First-principles data

## orthorhombic Ni3CuO4 (space group No. 65)
r²SCAN+U, quasi-harmonic to first order, at constant pressure, with the electrons' part, if any results
heat capacity at constant pressure at room temperature (r2SCAN+U): 166.4 J/(mol K)

## tetragonal Mo2Tm2O7 (space group No. 88)
r²SCAN+U, quasi-harmonic to first order, at constant pressure, with the electrons' part, if any results
heat capacity at constant pressure at room temperature (r2SCAN+U): 221 J/(mol K)

## BaMnO3 (space group P63cm)
r²SCAN+U, quasi-harmonic to first order, at constant pressure, with the electrons' part, if any results
heat capacity at constant pressure at room temperature (r2SCAN+U): 97.5 J/(mol K)

## rhombohedral MgGaTiP3O12 (space group No. 161)
r²SCAN+U, quasi-harmonic to first order, at constant pressure, with the electrons' part, if any results
heat capacity at constant pressure at room temperature (r2SCAN+U): 292 J/(mol K)

## triclinic Mn11Cu7O24 (space group No. 1)
r²SCAN+U, quasi-harmonic to first order, at constant pressure, with the electrons' part, if any results
heat capacity at constant pressure at room temperature (r2SCAN+U): 827 J/(mol K)

## wolframite WNiO4
r²SCAN+U, quasi-harmonic to first order, at constant pressure, with the electrons' part, if any results
heat capacity at constant pressure at room temperature (r2SCAN+U): 111.0 J/(mol K)
experimental value: heat capacity = 29.1 cal/(mol K)

## orthorhombic VCrO4
r²SCAN+U, quasi-harmonic to first order, at constant pressure, with the electrons' part, if any results
heat capacity at constant pressure at room temperature (r2SCAN+U): 105.6 J/(mol K)

## rhombohedral TiFe3Bi3SrO12 (space group No. 146)
r²SCAN+U, quasi-harmonic to first order, at constant pressure, with the electrons' part, if any results
heat capacity at constant pressure at room temperature (r2SCAN+U): 410 J/(mol K)

## trigonal NiAsO3 (space group No. 162)
r²SCAN+U, quasi-harmonic to first order, at constant pressure, with the electrons' part, if any results
heat capacity at constant pressure at room temperature (r2SCAN+U): 93.5 J/(mol K)

## rhombohedral SnNiF6 (space group No. 148)
r²SCAN+U, quasi-harmonic to first order, at constant pressure, with the electrons' part, if any results
heat capacity at constant pressure at room temperature (r2SCAN+U): 167.2 J/(mol K)

## monoclinic VTi2O5 (space group No. 15)
r²SCAN+U, quasi-harmonic to first order, at constant pressure, with the electrons' part, if any results
heat capacity at constant pressure at room temperature (r2SCAN+U): 151.2 J/(mol K)

## orthorhombic WO2 (space group Pnma)
r²SCAN+U, quasi-harmonic to first order, at constant pressure, with the electrons' part, if any results
heat capacity at constant pressure at room temperature (r2SCAN+U): 54.0 J/(mol K)
experimental value: WO2 (P21/c): heat capacity = 55.7 J/(mol K) (298.15 K)

## tetragonal Mo2TaB3O12 (space group No. 141)
r²SCAN+U, quasi-harmonic to first order, at constant pressure, with the electrons' part, if any results
heat capacity at constant pressure at room temperature (r2SCAN+U): 268 J/(mol K)

## delafossite FeCuO2
r²SCAN+U, quasi-harmonic to first order, at constant pressure, with the electrons' part, if any results
heat capacity at constant pressure at room temperature (r2SCAN+U): 79.6 J/(mol K)
experimental value: heat capacity = 19.13 cal/(mol K) (298 K)

## orthorhombic TiPtO4 (space group No. 65)
r²SCAN+U, quasi-harmonic to first order, at constant pressure, with the electrons' part, if any results
heat capacity at constant pressure at room temperature (r2SCAN+U): 109.2 J/(mol K)

## monoclinic VO2 (space group No. 5)
r²SCAN+U, quasi-harmonic to first order, at constant pressure, with the electrons' part, if any results
heat capacity at constant pressure at room temperature (r2SCAN+U): 57.0 J/(mol K)
experimental value: VO2 (P21/c): heat capacity = 14.2 cal/(mol K) (298 K)

## alpha-CoSO4
r²SCAN+U, quasi-harmonic to first order, at constant pressure, with the electrons' part, if any results
heat capacity at constant pressure at room temperature (r2SCAN+U): 98.4 J/(mol K)
experimental value: heat capacity = 103 J/(mol K) (298.15 K, low-temperature calorimetry by Weller)